Within DFT-r2SCAN, Ba6Rh2Se (Pnnm) is found to have a formation energy of -0.6 eV per atom.

Within r2SCAN+rVV10, Ga2SiS5 (P1) is found to have a formation energy of -0.8 eV per atom.

Within DFT (LDA), C6H6N2OSe2 (P21) (remark: doubtful: it includes the strain energy of another functional's geometry) is found to have a formation energy of 0.0 eV per atom.

Al2HfSiSe4 (No. 164) was studied in DFT-HSE06, where its formation energy equals -1.0 eV per atom.

TaMo2S4 (C2/m) was studied in PET-OMat-S (machine-learned potential), where its formation energy equals -0.7 eV per atom.

Within WC, powellite (calcium molybdate) (remark: doubtful: it includes the strain energy of another functional's geometry) is found to have a formation energy of -2.6 eV per atom. Measurements on CaMoO4 (I41/a) find a formation enthalpy of -369.5 kcal/mol (298 K).

Y2ScCu4Ge2Si2 (No. 71) was studied in DFT-r2SCAN, where its formation energy equals -0.7 eV per atom.

Ba2SmOsO6 (Fm-3m) was studied in DFT-r2SCAN, where its formation energy equals -2.7 eV per atom.

Within PET-MAD-S 1.6 (machine-learned potential), Pb2CdSe2Te (No. 164) is found to have a formation energy of -0.6 eV per atom.

Ni2MnTi3(PO4)6 (R3) was studied in r2SCAN+U, where its formation energy equals -2.6 eV per atom.

Within BEEF-vdW, KSb (No. 14) is found to have a formation energy of -0.5 eV per atom. Measurements on it find a formation enthalpy of -82.42 kJ/mol, or -0.4271 eV/atom (298.15 K, National Bureau of Standards selected value).

Mg5VO6 (No. 123) was studied in r2SCAN+U, where its formation energy equals -2.9 eV per atom.

Within r2SCAN+U, Ba2Co2AlF11 (No. 145) is found to have a formation energy of -3.4 eV per atom.

Within RPBE, D022 VPt3 is found to have a formation energy of -0.5 eV per atom. Experiment gives it a formation enthalpy of -110 kJ/mol (direct synthesis calorimetry at 1473 K).

ZnIn3AsTe4 (No. 1) was studied in r2SCAN+rVV10, where its formation energy equals -0.4 eV per atom.

BeZnCd2S4 (P-42m) was studied in DFT-r2SCAN, where its formation energy equals -0.9 eV per atom.